* glassy La27.7Hf10.2O62: r2SCAN+rVV10 (remark: a learned potential made the glass) optical dielectric constant 4.23, static dielectric constant 24.0
* PtZn3Rb2F12 [R-3m]: DFT-r2SCAN electric field gradient (EFG) V_zz at rubidium nuclei 1.47 ×10²¹ V/m², rubidium electric field gradient (EFG) asymmetry parameter 0.00, Rb quadrupolar coupling magnitude 4.74 MHz, highest Rb NQR frequency 2.37 MHz, electric field gradient (EFG) V_zz at zinc nuclei 8.58 ×10²¹ V/m², zinc electric field gradient (EFG) asymmetry parameter 0.18
* Cu2YO4 [C2/c]: r2SCAN+U atomic volume 10.9 A^3/atom
* Sn2HgCa4 [R-3m]: DFT-HSE06 theoretical band gap including spin-orbit coupling 0.00 eV
* Al4GaN5 [P3m1]: DFT-HSE06 theoretical bandgap energy 4.37 eV
* Au2AgSn [R3m], on the lattice of Au2CuSn: DFT-r2SCAN average nearest-neighbour interatomic distance 2.681 Å, average Ag-site bond length (7 nearest neighbors) 2.687 Å
* GaZn6Ca12 [Im-3]: DFT-r2SCAN unscreened plasma frequency 2.25 eV, rms electron group velocity at E_F 3.63 ×10⁵ m/s, ρ_0λ product 38.4 ×10⁻¹⁶ Ω m²
* TlNaRb2F6 [Fm-3m], Pb on the Tl site (PbTl), 1-in-4 replacement: DFT-PBEsol (remark: doubtful: the cell isn't fully relaxed) substitution energy -0.34 eV
* Mg2NaKH2F4 [P4/mmm]: r2SCAN+rVV10 crystallographic density D_x 2.62 g cm⁻³, decomposition energy (negative if stable) 39 meV/atom, cohesive energy (E_coh) 3.86 eV atom⁻¹
* Mn2BaSb2 [I4/mmm], uniaxial [100] strain of +3%, laterally clamped: DFT-PBEsol (remark: not the ground state; without LO-TO splitting) highest Γ-point phonon frequency 208 cm^-1
* δ-niobium nitride: DFT-r2SCAN compression modulus 325 GPa; vs experiment: bulk modulus = 348 GPa
* Ag2TlICl2 [P21/m]: r2SCAN+rVV10 n-type DOS effective mass 0.60 m_0, N_c at room temperature 1.2e+19 cm^-3, CB1–CB2 separation 1.16 eV, hole effective mass 2.6 m_0, m*_DOS,h 3.3 m_0, valence-band effective DOS at room temperature 1.5e+20 cm^-3
* Ta2CoAl3 [P63/mmc]: DFT-r2SCAN theoretical bandgap energy 0.00 eV
* ZrCa6Se8 [Fm-3m]: r2SCAN+rVV10 magnetization M 0.00 μ_B/atom
* In3Ir2HfY2 [Amm2]: DFT-r2SCAN real part of the dielectric function at 633 nm -2.5, ε_2 at 633 nm 20
* glassy GeAsTe (atomic ratio Ge:As:Te = 29:12:59): r2SCAN+rVV10 (remark: a learned potential made the glass; this method failed its lab check; its conductivities tend to be low) vibrational thermal conductivity at 100 K in the Allen–Feldman model 0.126 W/(m·K), vibrational thermal conductivity at 150 K in the Allen–Feldman model 0.131 W/(m·K), vibrational thermal conductivity at 200 K in the Allen–Feldman model 0.133 W/(m·K), vibrational thermal conductivity at 250 K in the Allen–Feldman model 0.134 W/(m·K), vibrational thermal conductivity at 400 K in the Allen–Feldman model 0.135 W/(m·K), vibrational thermal conductivity at 500 K in the Allen–Feldman model 0.135 W/(m·K)
* BiSn [Fmmm]: r2SCAN+rVV10 (ρλ)_max (worst transport axis) 14.8 ×10⁻¹⁶ Ω m²
* Sn4Se5S3 [Pm]: vdW-DF2 (remark: doubtful) CBM effective mass 0.09 m_0
* TlKSeO3 [P-3m1]: DFT-r2SCAN average K Bader charge 0.87 e, average Tl Bader charge 0.76 e, average Se Bader charge 1.96 e, average O Bader charge -1.19 e
* Rh3NiGe4 [Pm]: DFT-r2SCAN formation enthalpy -0.49 eV atom⁻¹
* alpha-aluminum arsenate: SevenNet-0 (machine-learned potential) atomic volume 14.5 A^3/atom; vs experiment: volume = 13.66 Å³/atom (diffraction)
* HfSi6C2Ge5 [R3m]: DFT-PBEsol elastic stiffness coefficient c33 187.6 GPa, elastic stiffness coefficient c44 31.29 GPa, polycrystalline Poisson's ratio ν (Hill average) 0.314, aggregate compressional wave velocity V_P 5.659 km s⁻¹, isotropic aggregate V_S 2.945 km s⁻¹, Θ_D (elastic) 370.2 K
* SnInNb14 [Cmmm]: DFT-r2SCAN Im ε_inter at ħω = 0.5 eV 93, Im ε_inter at ħω = 0.75 eV 58, Im ε_inter at ħω = 1 eV 47, Im ε_inter at ħω = 1.25 eV 42, Im ε_inter at ħω = 1.5 eV 38, Im ε_inter at ħω = 2 eV 24
* CaHOF [R3m], +1.6% (0001) biaxial strain: r2SCAN+D4 theoretical bandgap energy 5.36 eV
* ZnRh2La2 [Immm]: DFT-r2SCAN La 5d contribution to N(E_F) in states per eV per La atom 0.94, La 4f contribution to N(E_F) in states per eV per La atom 0.087, Rh 4d contribution to N(E_F) in states per eV per Rh atom 0.38, Zn 3d contribution to N(E_F) in states per eV per Zn atom 0.014
* Ni6BP2 [P-62m]: DFT-r2SCAN compression modulus 234 GPa
* InRhTiMg [F-43m]: LAK (remark: doubtful) direction-averaged hole mass m_h (harmonic mean) 0.885 m_0
* Al3FeZn2O8 [R-3m], T/K = 600: r2SCAN+U third-order force as a percentage of the second-order force for classical thermal displacements 18, four-phonon percentage of the total scattering rate of heat-carrying phonons 6, coherences' conductivity κ_C as a percentage of total lattice thermal conductivity 7
* LaMgPdSn2 [I-4m2]: DFT-r2SCAN electric field gradient (EFG) V_zz at lanthanum nuclei 3.50 ×10²¹ V/m², lanthanum electric field gradient (EFG) asymmetry parameter 0.00, La quadrupolar coupling magnitude 17.4 MHz, highest La NQR frequency 3.73 MHz, electric field gradient (EFG) V_zz at magnesium nuclei -0.47 ×10²¹ V/m², magnesium electric field gradient (EFG) asymmetry parameter 0.00
* I4/mcm CuAl2(110) on Pnma GeS(100): r2SCAN+rVV10 with HSE06 band edges (remark: this method failed a lab check: a barrier's change between two metals on one substrate) electron injection barrier 0.77 eV, hole injection barrier 0.92 eV
* Ga9In3Cu2 [Immm]: DFT-r2SCAN Cu–Ga nearest-neighbor distance 2.55 Å, Ga–Ga nearest-neighbor distance 2.63 Å, In–Ga nearest-neighbor distance 2.97 Å
* FeMnSi2O6 [C2/c]: r2SCAN+U slope of ln(magnetic moment) vs. ln(volume) 0.06, hydrostatic bulk modulus 74.7 GPa